Simulation summary

## TiWO5 (P4/nmm)
r²SCAN+rVV10 results
density: 5.51 g/cm³
energy above competing phases: 97 meV/atom
cohesive energy: 6.62 eV/atom

## n = 3 Ruddlesden–Popper Sr4Ti3O10, Zr atom occupying a Sr lattice site (9-fold site), 12.5% Zr
r²SCAN results
remark: doubtful: the moment doesn't fit the electron count, so bands are partly filled on this k-mesh
computed widest gap near the Fermi level: 2.404 eV
computed gap between filled and empty levels: 0.000 eV
measured: Sr4Ti3O10 (I4/mmm): band gap 3.39 eV (film, 49.3 nm, in the basal plane, ellipsometry and reflectivity)

## SrY2Si2S8 (Cc)
r²SCAN results
elastic constant (C44): 8.6 GPa
elastic constant (C55): 12.8 GPa
elastic constant (C66): 14.9 GPa
elastic constant (C15): 2.7 GPa
elastic constant (C25): 2.0 GPa
elastic constant (C35): -1.7 GPa

## Li4UO5 (I4/m), Ta atom occupying a U lattice site
r²SCAN with HSE06 band edges results
zero phonon line (electron capture at charge 0): 2.86 eV
relaxation energy (electron capture at charge 0): 1.23 eV
mean phonon energy (electron capture at charge 0): 57 meV
lower bound on the Huang Rhys factor (electron capture at charge 0): 21.7
classical barrier to nonradiative capture (electron capture at charge 0): 0.54 eV
emission peak if radiative (electron capture at charge 0): 1.63 eV